crystal	space group	system	method	remark	result	experiment
hexagonal InPdDy	P-62m	-	r²SCAN	-	interband contribution to ε2 at 3 eV 11; interband contribution to ε2 at 5 eV 7.2	-
triclinic CaAs3	P-1	-	PBEsol with spin-orbit coupling	-	signed inversion gap at the PBEsol level (positive if normal, negative if inverted) -0.59 eV	-
monoclinic GaYBa2O5	P2_1/c	-	HSE06	-	calculated Eg 5.2 eV	-
Mg30CrTiO32	P4/mmm	-	HSE06	-	magnitude of the largest Cr magnetic moment within atomic spheres 3.17 μ_B; magnitude of the largest Ti magnetic moment within atomic spheres 1.33 μ_B	-
orthorhombic PtPdLa	Cmcm	-	r²SCAN	-	bare plasma frequency ωpl 3.80 eV; RMS Fermi velocity 6.10 ×10⁵ m/s; ρ·λ 22.1 ×10⁻¹⁶ Ω m²; minimum plasma frequency 2.85 eV; largest principal value of ωp 4.63 eV; ρλ along the most favorable axis 15.6 ×10⁻¹⁶ Ω m²	-
tetragonal Cd2SeS	I-42d	-	HSE06 with spin–orbit coupling	-	intrinsic Seebeck coefficient at 900 K with DOS scattering -962 μV/K	-
rhombohedral YbUB2O6	R-3	-	r2SCAN+U	-	average Bader volume of Yb 13.4 Å3; average Bader volume of U 18.2 Å3; average Bader volume of B 1.6 Å3; average Bader volume of O 15.1 Å3	-
monoclinic Nb3CuO8	P2_1/c	-	r2SCAN0	-	volume 12 A^3/atom	volume 11.67 Å³/atom (diffraction)
PbTiO3/NaTa0.5Sb0.5O3 heterostructure on a (001) CaTiO3 substrate	-	-	a dielectric-dependent hybrid with spin–orbit coupling	-	Ev(PbTiO3) - Ev(NaTa0.5Sb0.5O3) 2.17 eV; calculated Eg(PbTiO3) 2.16 eV; calculated Eg(NaTa0.5Sb0.5O3) 5.56 eV	-
tetragonal AlZn2CuS4	I-42m	calculated at 600 K	r²SCAN	-	a-axis lattice thermal conductivity 5.2 W m-1 K-1; phonon thermal conductivity along b 5.2 W m-1 K-1; κL along c 5.3 W m-1 K-1	-
monoclinic SnRh4Sb3	Pm	-	r²SCAN	-	density of states at the Fermi level with spin-orbit coupling 0.42 per eV per atom	-
trigonal PtP2O6F2	P-3	(01-13) face, terminated by F over half a plane of O, P, O, O, F, Pt and O	r2SCAN+rVV10	-	bulk CBM minus lowest unoccupied surface-state energy 0.28 eV; half the trace of the surface stress tensor (tensile positive) 0.3 N/m	-
Sc2TeS2	Immm	-	r²SCAN	-	shear elastic modulus 33 GPa; elastic modulus 83 GPa	-
orthorhombic AlCa3As3	Pnma	electron carriers	r2SCAN with spin–orbit coupling	-	Seebeck coefficient S at T = 300 K and doping concentration 1e+18 cm⁻³ -414 μV/K; Seebeck coefficient S at T = 300 K and doping concentration 1e+19 cm⁻³ -223 μV/K; Seebeck coefficient S at T = 300 K and doping concentration 1e+20 cm⁻³ -73 μV/K	-
NbS2	Pa-3	-	rVV10	-	bulk modulus B 116 GPa	NbS2 (phase not stated): bulk modulus 57 GPa
triclinic GaAlSe4	P1	-	HSE06+D3(BJ)	-	ω_max(Γ) of the simulation cell 444.4 cm⁻¹; GaSe2–AlSe2 mixing energy (P-1 endmembers as reference) 1.053 meV per atom	-
tetragonal Fe4HfB4	P4_2/nmc	-	r²SCAN	-	Hf 5d projected DOS at the Fermi level (states/eV per Hf atom) 0.14; Fe 3d projected DOS at the Fermi level (states/eV per Fe atom) 0.54; B 2p projected DOS at the Fermi level (states/eV per B atom) 0.059	-
a-In–Ga–Zn–O (14.3 at.% In, 14.3 at.% Ga, 14.3 at.% Zn and 57.1 at.% O)	-	Pt_In, mean across sites	HSE06	this method failed its lab check; a learned potential made the glass	E(+/0) - E_VBM 1.89 eV; donor ionization energy (+/0) 0.80 eV; acceptor ionization energy (0/−) 2.39 eV; E_CBM - E(0/−) 0.30 eV; E(2−/3−) - E_VBM 2.86 eV; E_CBM - E(2−/3−) -0.13 eV	-
monoclinic InHF2	C2/m	-	r²SCAN	-	calculated Eg 2.5 eV	-
orthorhombic GaAlZn2Au4La2	C222	-	PBEsol+D3	doubtful: the k-mesh, or the interpolation on it, may be too coarse	electronic density of states near the Fermi level (within about 0.2 eV) 0.645 states/eV per atom	-
orthorhombic Ga2Cu3Pt3	Pmmm	-	r²SCAN	-	⟨q_Bader⟩(Pt) -0.72 e; ⟨q_Bader⟩(Cu) 0.23 e; ⟨q_Bader⟩(Ga) 0.75 e	-
cubic IrPTe	P2_13	electron carriers	r2SCAN with spin–orbit coupling	The undoped crystal's own electrons and holes change the coefficient by 10 μV/K or more up to 10¹⁸ per cm³ at 900 K, and the second set's often at heavier doping and lower temperature too. Those values hang on the gap, and on giving electrons and holes the same relaxation time. r2SCAN usually makes a gap too narrow. HSE06 gives these bands a gap of 1.45 eV	peak relaxation-time-normalized power factor at 300 K 3.2 ×10¹⁰ W/(m K² s); peak relaxation-time-normalized power factor at 600 K 9.0 ×10¹⁰ W/(m K² s); peak relaxation-time-normalized power factor at 900 K 22 ×10¹⁰ W/(m K² s)	-
PdAuAl	P-1	-	r²SCAN	-	⟨q_Bader⟩(Pd) -0.89 e; ⟨q_Bader⟩(Au) -1.02 e; ⟨q_Bader⟩(Al) 1.91 e	-
orthorhombic Zn3Sc	Cmcm	-	r²SCAN	-	volume-specific absorption cross-section σ_abs/V of a small sphere in H₂O (400–700 nm) 19 μm²/μm³; volume-specific absorption cross-section σ_abs/V of a small sphere in H₂O (700–1350 nm) 4.8 μm²/μm³	-
cubic Na3SbSe4	I-43m	-	r2SCAN+rVV10 and r2SCAN	-	electron Fröhlich coupling constant 2.16; polaron binding energy E_pol (electron) 42 meV; electron effective mass including polaronic renormalisation 0.82 m_e; Fröhlich electron-phonon coupling parameter for holes 2.88; polaronic binding energy of a hole 56 meV; polaronic hole mass 2.2 m_e	-
trigonal Sn2Ge9Pb	P3m1	-	SevenNet-0 (machine-learned potential)	-	lowest optical-branch frequency at the BZ center (negative for an imaginary mode) 19.10 cm⁻¹	-
tetragonal FeMg2Y2	I4/mmm	-	r2SCAN with spin–orbit coupling	-	local orbital moment on Fe for spin quantisation along the c axis 0.038 μ_B; orbital moment per Y atom (M ∥ a) -0.002 μ_B; orbital moment per Fe atom (M ∥ a) 0.058 μ_B	-
tetragonal MgNiY2	P4/mmm	-	PBEsol	doubtful	ρ(300 K) 28 micro-ohm cm	-
diamond-cubic Ge	Fd-3m	Zn interstitial (Zn_i), Δμ at the growth limit of lowest defect ΔHf	r2SCAN with HSE06 band edges	-	energy of formation for net charge +1 with the electron chemical potential at the VBM 2.46 eV; energy of formation for net charge 0 with the electron chemical potential at the VBM 2.69 eV; energy of formation for net charge -1 with the electron chemical potential at the VBM 4.11 eV	-
tetragonal Bi2AgPd9	P4/mmm	-	r²SCAN	-	electronic DOS at the Fermi energy 0.54 per eV per atom	-
rhombohedral Ga2BaLi2Ge2	R-3m	(0001) face	r²SCAN	-	surface energy per unit area 0.8 J m⁻²	-
rhombohedral GeCl3	R-3	-	LDA	-	me* 1.17 m_e	-